Calculated properties

SrV6O11 [Cmcm] was studied in r²SCAN+U (remark: has imaginary modes; without LO-TO splitting), where its highest zone-center phonon frequency equals 717 cm-1.
HoCrTeO$_6$ [P$\bar{3}$1c] was studied in r²SCAN+U, where its shear modulus equals 84 GPa and its Young's modulus equals 216 GPa.
Within r2SCAN, TiPd$_3$Zn$_2$ [P4/mmm] is found to have a states at the Fermi level per eV per atom of its element (Ti 3d) of 1.05, a states at the Fermi level per eV per atom of its element (Pd 4d) of 0.17 and a states at the Fermi level per eV per atom of its element (Zn 3d) of 0.005.
BaMgBiF [P4/nmm] was studied in r²SCAN+rVV10, where its isochoric specific heat at 298 K equals 0.243 J/(g K).
ZrGeO$_4$ [Cmmm] (biaxially strained by +0.75% in the (001) plane) was studied in MACE-MPA-0 (machine-learned potential), where its energy relative to the unstrained cell equals 1.223 meV/atom and its mean in-plane stress, positive in tension equals 2.248 GPa.
Within SOGGA, SrSnN$_2$ [I$\bar{4}$2d] is found to have a volume of 17 Å³/atom.
Within r²SCAN + spin-orbit coupling, Y$_6$MgSn$_2$S$_{14}$ [P3] is found to have a valence spin splitting of 37 meV and a conduction spin splitting of 1 meV.
When MnTe (P63mc) is measured, the surface ionisation energy is 5 eV (film, UPS work function plus XPS valence-band maximum). Within r2SCAN, a NaCl-type MnTe(100) slab is found to have a surface ionization energy of 4.6 eV.
Within HSE06, KBi$_2$CuS$_4$ [Cmc2$_1$] is found to have a theoretical band gap of 1.5 eV.
Within r2SCAN, a Fe$_3$Ga$_2$(10$\bar{1}$1) slab [R$\bar{3}$m] (top layer Ga, then Fe) is found to have an outer atoms move out from slab middle (Ga) of -0.12 Å.
Ca$_2$RuZn$_3$ [R$\bar{3}$m] was studied in r2SCAN, where its colour CIELAB (L*) equals 81, its colour CIELAB (a*) equals -3, its colour CIELAB (b*) equals -2 and its colour CIELAB (C*) equals 3.
Within r²SCAN+rVV10, TlAg$_3$TiTe$_4$ [P$\bar{4}$3m] is found to have a nearest neighbours (Ti–Te) of 2.63 Å, a nearest neighbours (Ag–Te) of 2.81 Å and a nearest neighbours (Tl–Te) of 3.15 Å.
Within HISS, a Ga$_2$AlB$_2$P$_5$(010) slab [Cm] (thickness t = 5.3 Å) is found to have a theoretical band gap of 1.0 eV.
Within r²SCAN+rVV10, SrInAs [Pnma] is found to have a mean Bader charge (Sr) of 1.43 e, a mean Bader charge (In) of 0.05 e and a mean Bader charge (As) of -1.49 e.
Within r2SCAN, YBiO$_2$S [P2$_1$/m] is found to have a nearest neighbours (Bi–O) of 2.19 Å, a nearest neighbours (Y–O) of 2.26 Å and a nearest neighbours (Y–S) of 2.75 Å.
SrNiGa$_2$ [Cmcm] was studied in r2SCAN, where its elastic constant (C44) equals 29.3 GPa, its elastic constant (C55) equals 57.0 GPa and its elastic constant (C66) equals 23.2 GPa.